Calculated properties

ordered InSb0.5As0.5 (space group No. 115) was studied in r²SCAN, where its average volume per atom equals 31.8 Å3/atom.
CoRuCl6 (space group R3) was studied in r2SCAN+U+rVV10, where its average volume per atom equals 22.7 Å3/atom.
GeWO4 (space group Pmmn) was studied in r2SCAN+D4, where its average volume per atom equals 16.5 Å3/atom.
O7Rb4V2 (space group No. 164) was studied in r²SCAN, where its average volume per atom equals 19.6 Å3/atom.
Within r²SCAN, B2CoV (space group No. 38) (no spin) is found to have an average volume per atom of 8.4 Å3/atom.
Within SCAN, Ga3Pt2 (space group No. 164) is found to have an average volume per atom of 15.9 Å3/atom. In experiments on it, the volume is 15.95 Å³/atom (diffraction).
ordered In0.5Ga0.5N (space group No. 115) was studied in GGA-PBEsol, where its average volume per atom equals 13.3 Å3/atom.
CaIn2Sn (space group No. 123) was studied in r²SCAN, where its average volume per atom equals 26.1 Å3/atom.